We ran scattering in proportion to the density of states in r²SCAN with spin-orbit coupling on LiH in P63/mmc (temperature: 600, doping: 20) and found that its n-type Seebeck coefficient S (n = 10²⁰ cm⁻³, T = 600 K, scattering rate ∝ DOS) is -185 uV/K and its p-type Seebeck coefficient S (10²⁰ cm⁻³, 600 K, DOS-proportional scattering) is 310 uV/K.
We ran PBEsol on zircon-type LuAsO<sub>4</sub> and found that its mass density is 6.858 g/cm3, its mean nearest-neighbor separation is 1.798 angstrom, its a-axis lattice constant is 6.975 angstrom, its cell parameter along the c axis is 6.249 angstrom and its mean bond length between the Lu site and its 8 nearest neighbours is 2.309 angstrom. Experiment gives it a = 6.949, c = 6.23 Å (diffraction).
When ZrNbBe2B2 in P63/mmc is calculated with r²SCAN, the total magnetic moment per atom is 0.00 Bohr magnetons per atom.
We ran r²SCAN on SrMg2(PO4)2 in P-3 and found that its calculated minimum direct band gap is 5.54 eV.
When AlCu in P3m1, no. 156 is calculated with PBEsol, the V/N is 13.5 Å^3/atom. Experiment gives AlCu (C2/m) a volume of 14.03 Å³/atom (diffraction).
We ran PW91 on Co<sub>2</sub>NiPdGeSi<sub>3</sub> in Pm, no. 6 (2 + 2 superlattice) and found that its DOS near E<sub>F</sub> (about ±0.4 eV) is 0.330 states/eV per atom.
We ran PBEsol on Ga2Al4Si5P5 in R3m and found that its mean linear thermal expansion coefficient at 300 K (full QHA, PBEsol) is 2.2 ×10⁻⁶ K⁻¹ and its PBEsol percentage of the other modes' thermal expansion cancelled at 300 K by phonons that stiffen on expansion is 57 %.
When LiNi<sub>2</sub>O<sub>4</sub> spinel (double counting: fixed, kelvin: 600) is calculated with PBEsol+DMFT at 600 K with a fixed double counting, the smaller of the magnetic-ion shares of the valence and conduction band edge states in DMFT, taken as 0 when no gap exists or a wide band sets it is 0.0 %.
When CsSiI<sub>3</sub> in R3m, no. 160 is calculated with r²SCAN+rVV10, the mass density is 4.42 g/cm3, the energy relative to the most stable decomposition products is 120 meV per atom and the cohesive energy of the solid is 2.80 eV atom⁻¹.
We ran r²SCAN+rVV10 on Sr(OH)F in Pnma and found that its total magnetic moment per atom is 0.00 Bohr magnetons per atom.
We ran r²SCAN+rVV10 on Y2CBr2 in P3m1 and found that its mass density is 4.92 g/cm3, its energy relative to the most stable decomposition products is 29 meV per atom and its cohesive energy of the solid is 5.40 eV atom⁻¹.
We ran HSE06 on V<sub>4</sub>HO<sub>5</sub> in C2, no. 5 and found that its calculated band-gap energy is 1.32 eV.
We ran r²SCAN+rVV10 on Li<sub>2</sub>Mg<sub>4</sub>Hf<sub>9</sub>N<sub>14</sub> in R-3m, no. 166 and found that its total magnetic moment per atom is 0.00 Bohr magnetons per atom.
We ran r²SCAN on Mg5PbBi2 in P-3m1 and found that its E<sub>f</sub> is -0.23 eV atom⁻¹.
We ran EAM (force field) on L10 TiAl (+3% biaxial strain in the (001) plane, other dimensions held) and found that its E<sub>strained</sub> − E<sub>unstrained</sub> is 24.88 meV per atom and its direction-averaged in-plane stress σ<sub>ip</sub> (positive for tension) is 7.141 GPa.
We ran r²SCAN on TeO<sub>3</sub> in Imma, no. 74 and found that its V/N is 12.2 Å^3/atom. Experiment gives TeO3 (R-3c) a volume of 11.27 Å³/atom (diffraction).